Simulation summary

formula, space group, system, functional, remark, result, measured
monoclinic MnV₄O₁₂, #5, 300 K, r²SCAN+U, -, upper cut-off frequency enclosing 90% of the integrated spectral thermal conductivity κ(ω) for 100 nm grains 376 cm-1, -
α-phosphorus sesquisulfide, #62, -, HSEsol, -, mean atomic volume 26 Å³/atom, volume 24.29 Å³/atom (diffraction)
tetragonal Ni₆Zn₂C, #123, -, HSE06, -, calculated E_g 0.0 eV, -
Ibam Ba2ZnBi2(010) on Ia-3 In2O3(100), -, -, r²SCAN+rVV10, -, smallest cross-interface atomic separation 2.19 Å, -
"CuAl(11-2) contact to tetragonal ZrO₂(100), coincidence cell 2", -, -, r²SCAN+rVV10 with HSE06 band edges, this method failed a lab check: a barrier's change between two metals on one substrate, electron injection barrier 0.738 eV; hole injection barrier 4.95 eV, -
rhombohedral barium hexafluorostannate (BaSnF₆), #148, "neutral fluorine-site vacancy (V_F), F-rich", r²SCAN, -, formation energy before relaxation 5.32 eV; ΔM_net 1 μ_B, -
Li2CdSnBr6, R3, -, r²SCAN+rVV10, -, CBM effective mass 1.10 m0, -
triclinic C₁₂H₃₄Cl₂N₂O₂, #2, -, r²SCAN+rVV10, -, V_zz(O) -13.6 ×10²¹ V/m²; EFG asymmetry (O) 0.83; modulus of the oxygen nuclear quadrupole coupling e²Qq/h 8.45 MHz; highest-frequency O NQR line 2.30 MHz; V_zz(N) -0.35 ×10²¹ V/m²; EFG asymmetry (N) 0.20, -
orthorhombic SrSn₂S₄, #62, -, r²SCAN+rVV10, -, second-order elastic constant C44 13.9 GPa; second-order elastic constant C55 16.6 GPa; second-order elastic constant C66 10.3 GPa, -
trigonal KNiRhBr₆, #149, -, r²SCAN+U+rVV10, -, V_zz(K) -1.48 ×10²¹ V/m²; EFG asymmetry (K) 0.00; modulus of the potassium nuclear quadrupole coupling e²Qq/h 2.16 MHz; highest-frequency K NQR line 1.08 MHz; V_zz(Ni) 0.49 ×10²¹ V/m²; EFG asymmetry (Ni) 0.00, -
Mg6AuSn, P4/mmm, -, r²SCAN, -, wavelength at the reflectance minimum 570 nm; minimum reflectance of the dip 71 %, -
monoclinic La₃Al₂I₂, #12, -, r²SCAN+rVV10, -, calculated band gap with SOC 0.00 eV, -
trigonal W₄Se₅Te₃, #156, "+3% [1-100] uniaxial strain, lateral dimensions fixed", HSE06, -, calculated E_g 0.6 eV, -
filled skutterudite YFe₄P₁₂, -, -, r²SCAN, -, unscreened intraband plasma energy 1.58 eV; lowest plasmon energy ħω_pl 21.77 eV; solar absorptance of an opaque sample 57 %; luminous transmittance T_lum for a 10 nm thin film 24 %; interband ε_2 averaged over 800–2500 nm 4.5, -
monoclinic RhIrP₆, #12, -, r²SCAN, -, reflectivity for light of wavelength 450 nm 45 %; reflectivity for light of wavelength 550 nm 41 %; reflectivity for light of wavelength 633 nm 39 %; reflectivity for light of wavelength 650 nm 38 %, -
tetragonal CsRbBrI, #123, uniaxial strain ε = -3% along [100], PET-OMAD-S (machine-learned potential), -, softest optical mode frequency at q = 0 (negative if unstable) 22.68 cm-1, -
orthorhombic V₁₂FeSn₃, #47, -, r²SCAN, -, mean Bader effective charge Q_B of V 0.41 e; mean Bader effective charge Q_B of Fe -1.20 e; mean Bader effective charge Q_B of Sn -1.23 e, -
Sn3W(PO4)6, R3, -, HSE06, -, calculated direct gap E_g^dir 4.21 eV; calculated band gap with SOC 4.08 eV; calculated direct band gap with SOC 4.10 eV, -
Li2SiSe2S, Cmc21, (100) surface, r²SCAN, -, surface formation energy 0.2 J m⁻², -
Na3Cd2AsO6, C2/m, "O vacancy, site 4i at 0.29 0 0.7", r²SCAN with HSE06 band edges, further charges may be stable, "ZPL for capture of a valence-band hole (initial charge state +1) 1.86 eV; Franck–Condon shift for hole capture at charge +1 1.20 eV; ⟨ħω⟩ (h⁺ capture, initial q = +1) 49 meV; lower limit on the Huang–Rhys factor for hole capture by a center of charge +1 24.5; classical activation barrier to radiationless hole capture at a centre of charge +1 0.09 eV", -
orthorhombic ZrTa₄Mo, #38, under biaxial strain of +1.5% in the (010) plane, SCAN+rVV10, -, mean density of states in a window of roughly ±0.2 eV centred on E_F 1.285 states/eV per atom, -
monoclinic LiCuF₄, #14, -, r²SCAN, without LO-TO splitting, highest optical phonon frequency at Γ 646 cm-1, -
orthorhombic Pd₃Sn₂, #72, -, r²SCAN, -, unscreened intraband plasma energy 4.80 eV; lowest unscreened intraband plasma energy over electric-field directions 4.29 eV; lowest plasmon energy ħω_pl 12.52 eV; negative of the ratio of the real to the imaginary part of the permittivity at 633 nm 0.36; solar absorptance of an opaque sample 33 %; luminous transmittance T_lum for a 10 nm thin film 25 %, -
zinc-blende BeSe, F-43m, -0.8% biaxial strain in the (110) plane, LDA, -, mean atomic volume 16 Å³/atom, -
triclinic C₇H₁₀CuO₁₀, #2, -, HSE06, -, calculated direct gap E_g^dir 4.29 eV, -
tetragonal Co₄Pt₅, #139, dilute Mn impurity, r²SCAN, it replaces Co; with a chemical potential of -0.1 eV for the replaced atom, enthalpy of solution from the pure element -1.08 eV, -
RbGaTe2, I4/mcm, -, SevenNet-0 (machine-learned potential), -, formation energy from the elements -0.7 eV per atom, -
tetragonal ScIr₂Al₂, #127, -, r²SCAN, -, nearest-neighbour Ir–Al distance 2.54 Å; Sc–Sc nearest-neighbor distance 2.83 Å, -
orthorhombic SrLuCuTeSe₂, #63, -, r²SCAN+rVV10, -, nearest-neighbour Cu–Se distance 2.45 Å; nearest-neighbour Cu–Te distance 2.61 Å; nearest-neighbour Lu–Se distance 2.82 Å; nearest-neighbour Sr–Se distance 3.14 Å, -
rhombohedral nickel tantalate (NiTa₂O₆), #146, -, r²SCAN+U, -, formation energy from the elements -2.7 eV per atom, -
monoclinic C₁₄H₁₀O₆U, #12, -, r²SCAN+rVV10, -, mean atomic volume 11 Å³/atom, "volume 11.34 Å³/atom (296 K, diffraction)"
R32 Ni3S2(10-11) on Fm-3m DyH2(110), -, -, r²SCAN+rVV10, -, work of separation 1.72 J m⁻²; smallest cross-interface atomic separation 1.66 Å; junction contact potential 2.95 eV, -